Simulation summary

We ran r2SCAN on Rb3CsP2Br10 (space group Pmm2, no. 25) (under 0.5 GPa) and found that its average volume per atom is 35.3 Å³ per atom.
When W4NbTa (space group C2/m, no. 12) is calculated with r2SCAN, the C44 is 113 GPa, the C55 is 123 GPa, the C66 is 114 GPa, the C15 is 7.7 GPa, the C25 is 1.0 GPa and the C35 is -16.5 GPa.
When HgCu2SiTe3S (space group Cm, no. 8) is calculated with r2SCAN+rVV10 shifted to the HSE06 gap, the 589 nm refractive index along an indicatrix axis inclined at 23° to a is 3.56, the index of refraction for b-polarized light (589 nm) is 3.86 and the 589 nm refractive index for polarization 13° off the c-axis is 3.82.
When an Y-on-Bi antisite in BiY3O7 (space group P-1, no. 2) (site multiplicity 1, Wyckoff letter b, coordinates 0, 0, 0.5) is calculated with r2SCAN with HSE06 band edges (remark: further charges may be stable), the number of unpaired electrons in the -1 charge state is 1 and the number of unpaired electrons in the -2 charge state is 0.00.
When a (120)-oriented surface of wurtzite-stannite SnHgAg2Se4 is calculated with r2SCAN+rVV10 (remark: perhaps lowered by a distortion), the surface energy σ is 0.29 J m⁻².
When UNa2SiO6 (space group I41/acd, no. 142) is calculated with r2SCAN, the mean Bader charge on sodium atoms is 0.90 e, the mean Bader charge on uranium atoms is 3.04 e, the mean Bader charge on silicon atoms is 3.31 e and the mean Bader charge on oxygen atoms is -1.36 e.
When Nd3MnAlS7 (space group P63) (at 600 K) is calculated with r2SCAN, the a-axis lattice thermal conductivity is 0.93 W/(m·K), the b-direction phonon thermal conductivity kph is 0.93 W/(m·K) and the lattice part of the thermal conductivity along c is 1.3 W/(m·K).
When AlFeIr2 (space group P4/mmm, no. 123) is calculated with r2SCAN with spin–orbit coupling, the μ_orb of Al (spins ∥ a) is -0.003 μ_B.
We ran r2SCAN on Cu2RhSc (space group I4/mmm, no. 139) and found that its interband contribution to ε2 at 3 eV is 25 and its interband contribution to ε2 at 5 eV is 9.0.
We ran r2SCAN+rVV10 on In2PdGeTe5 (space group P3m1, no. 156) and found that its magnetization M is 0.00 μB/atom.
When NiCoTiGe (space group I-4m2, no. 119) is calculated with r2SCAN, the log-log slope of magnetic moment versus volume is 1.89 and the bulk modulus of elasticity is 185 GPa.
When Pb2Ca6NH (space group Fm-3m, no. 225) is calculated with r2SCAN, the avg. Bader vol. (Ca) is 15.4 Å^3, the avg. Bader vol. (Pb) is 57.5 Å^3, the avg. Bader vol. (N) is 18.7 Å^3 and the avg. Bader vol. (H) is 13.9 Å^3.
We ran r2SCAN with HSE06 band edges on an O-on-Cl substitution in Hg2P3Cl (space group C2/c, no. 15) and found that its zero-phonon line for electron capture in charge state 0 is 1.04 eV, its lattice relaxation energy for electron capture by the 0 charge state is 0.34 eV, its average phonon energy ⟨ħω⟩ for electron trapping at a defect of charge 0 is 20 meV, its classical ΔEb for nonradiative electron capture at charge 0 is 0.37 eV, its emission maximum assuming radiative electron capture by a center of charge 0 is 0.70 eV and its PL band width W(300 K) for electron capture by the 0 state is 0.32 eV.
We ran r2SCAN on a (101)-oriented surface of Ni2SrGe2 (space group I4/mmm, no. 139) (terminated by a half-occupied layer of Sr over Ni) and found that its Δz of surface Sr (positive away from the slab center) is -0.14 angstrom.
When VRuCo2 (space group P4/mmm) is calculated with PET-OMat-S (machine-learned potential) (remark: without LO-TO splitting), the maximum zone-center phonon frequency (no LO-TO splitting) is 241 1/cm.
We ran r2SCAN on rock-salt tin monophosphide and found that its C11 is 174 GPa, its C12 is 36.4 GPa and its C44 is 39.7 GPa.
When FeP2TeO8 (space group P-1) is calculated with r2SCAN+U, the shortest P–O bond length is 1.50 angstrom, the shortest Fe–O bond length is 1.93 angstrom and the shortest Te–O bond length is 1.95 angstrom.
We ran r2SCAN with spin–orbit coupling on holes in BaSr2(AsO4)2 (space group R-3m) (remark: The holes are so heavy that they may hop rather than move in bands, which the calculation assumes) and found that its Seebeck coefficient α for a doping density of 1e+18/cm³ at 900 K is 892 μV K⁻¹, its Seebeck coefficient α for a doping density of 1e+19/cm³ at 900 K is 694 μV K⁻¹, its Seebeck coefficient α for a doping density of 1e+20/cm³ at 900 K is 496 μV K⁻¹ and its Seebeck coefficient α for a doping density of 1e+21/cm³ at 900 K is 298 μV K⁻¹.
When Sn2AgCo9 (space group P-3m1, no. 164) is calculated with HSE06 (remark: doubtful), the average volume per atom is 14.0 Å³ per atom.
When Au4CuMg2La (space group R-3m, no. 166) is calculated with r2SCAN, the wavelength of the dip in R(λ) is 440 nm and the reflectance at the dip minimum is 52 %.
When CoAl2O4 (space group Fd-3m) (transition: Néel) is calculated with HSE06 fit to orders, Monte Carlo, the T_N (HSE06, fit to magnetic configurations) is 7 K. As measured, it has a Néel temperature of 9.8 K (with about 6% of the Co swapped with Al, by NMR and neutron diffraction, on a powder).
When a (100)-oriented surface of IrGe (space group Pnma, no. 62) (d_slab = 5.6 Å) is calculated with HSE06, the E_vac − EF is 4.96 eV.
We ran r2SCAN on Pt3Sc2Si5 (space group Ibam, no. 72) and found that its avg. Bader vol. (Sc) is 11.6 Å^3, its avg. Bader vol. (Pt) is 25.0 Å^3 and its avg. Bader vol. (Si) is 12.7 Å^3.
We ran r2SCAN on AlIr3Ca2 (space group P63/mmc, no. 194) and found that its DOS(EF) (with SOC) is 0.72 per eV per atom and its E_coh (SOC) is 5.12 eV atom⁻¹.
We ran LDA on LuCaS2 (space group P4/mmm, no. 123) and found that its minimum optical phonon frequency ω_min at the Γ point (imaginary modes negative) is 113.3 1/cm.
We ran r2SCAN+rVV10 on Ba3Sr2CaTe6 (space group C2/m) and found that its compression modulus is 35 GPa.
We ran r2SCAN+rVV10 on hexagonal ZrNi3(10-10) on an orthorhombic Bi2TeO6(110) substrate and found that its shortest interfacial contact distance is 1.90 angstrom and its interface dipole Δ is -0.73 eV.
We ran HSE06 on Nb2Tl4S11 (space group P-1, no. 2) and found that its computed Eg is 1.83 eV.
We ran LDA on AgHS (space group Aem2, no. 39) ((100) biaxial strain, ε = -1.5%) (remark: doubtful: it relaxed to a cell whose proportions differ from the given one's by over 8%) and found that its minimum optical phonon frequency ω_min at the Γ point (imaginary modes negative) is 52.56 1/cm.
We ran SCAN+rVV10 on YSc3N2 (space group P63/mmc, no. 194) (+2.4% equibiaxial strain in (0001), other strain components zero) and found that its density of states within about 0.4 eV of the Fermi energy is 0.775 states/eV per atom.
When CdSn2F6·6H2O (space group P-1, no. 2) is calculated with r2SCAN+rVV10, the electron effective mass m* is 0.95 mₑ.
When ZnZrMg (space group P4mm, no. 99) is calculated with r2SCAN, the 4d-projected electron count per Zr site in the occupied bands is 3.6, the occupied Zr 4d band centre relative to EF is -1.45 eV, the 3d-projected electron count per Zn site in the occupied bands is 9.9 and the occupied Zn 3d band centre relative to EF is -7.28 eV.